First-principles data

Formula  Space group  System  experiment  Theory  Remark  net magnetic moment μ [μB per atom]
L21 Pd$_2$MnSn  -  -  net moment 1.06 μB/atom  BLYP  -  1.0
orthorhombic manganese titanium oxide MnTi$_2$O$_6$  Pbcn, orthorhombic  -  -  DFT-HSE06  the magnetic order is undecided  0.3
cubic barium chloride  -  -  -  DFT-r2SCAN  -  0.0
BaFeRhAs2  I-4m2  -  -  DFT-r2SCAN  -  0.0
tetragonal intermetallic LaScIn  P4/nmm, tetragonal  -  -  DFT-r2SCAN  -  0.4
cubic copper vanadium tungsten selenide Cu$_6$VWSe$_8$  F$\bar{4}$3m, cubic  -  -  DFT-r2SCAN  -  0.1
5H-BaCrO3  P-3m1  on the lattice of BaVO3  -  OFR2  -  0.4
Ca2PbSn(SO4)6  R3  -  -  r2SCANh  -  0.0
orthorhombic bismuth gallium telluride BiGaTe  Pnma, orthorhombic  -  -  r2SCAN+rVV10  -  0.0
Fe2C  I4/mcm  on the lattice of Fe2B  unstrained Fe2C (ε): saturation moment per atom 1.15 μB  r2SCAN+rVV10  -  1.7
tetragonal intermetallic Ni$_2$PdPt$_3$  P4/mmm, tetragonal  -  -  DFT-r2SCAN  -  0.6
Ba6ZrO8  Fm-3m  -  -  r2SCAN+rVV10  -  0.0
orthorhombic zirconium chromium antimonide ZrCrSb  Pnma, orthorhombic  -  -  TM  -  0.0
monoclinic barium manganese tantalum nitride BaMnTaN$_3$  Cc, monoclinic  -  -  DFT-r2SCAN  -  0.0
MnHg3Se4  P-43m  -  -  AM05+SOC  -  0.6
tetragonal chromium tungsten oxide Cr$_3$W$_2$O$_{15}$  I$\bar{4}$, tetragonal  -  -  DFT-r2SCAN  -  0.0
monoclinic S2 Se1 Zr1  P2$_1$/m, monoclinic  -  -  r2SCAN+rVV10  -  0.0
cotunnite strontium fluoride  -  -  -  DFT-r2SCAN  -  0.0
trigonal lithium strontium oxide Li$_2$SrO$_2$  P$\bar{3}$m1, trigonal  -  -  DFT-r2SCAN  -  0.0
monoclinic zinc molybdate  P2/c, monoclinic  -  -  rev-vdW-DF2  -  0.0
rhombohedral copper zinc chromium selenide Cu$_3$ZnCr$_8$Se$_{16}$  R3m, rhombohedral  -  -  DFT-r2SCAN  -  0.8
orthorhombic B1 Mg2 O5 Ti1  Pbam, orthorhombic  -  -  DFT-r2SCAN  -  0.0
monoclinic mercury cobalt chloride HgCo$_2$Cl$_6$  C2/c, monoclinic  -  -  r2SCAN+U+rVV10  -  0.0
Eu2Sn3O8  C2/m  -  -  DFT-r2SCAN  -  0.0
rhombohedral nickel(II) telluride  R3m, rhombohedral  -  -  r2SCAN+rVV10  -  0.0
tetragonal intermetallic V$_2$CoAl  I4/mmm, tetragonal  -  -  DFT-r2SCAN  -  0.2
cubic intermetallic MnRh$_3$  Pm$\bar{3}$m, cubic  -  -  DFT-r2SCAN  -  0.0
monoclinic intermetallic Zr$_3$Ti$_2$Co$_4$  C2/m, monoclinic  -  -  DFT-r2SCAN  -  0.0
SrV10O15  Cmce  -  -  r2SCAN+U  -  0.0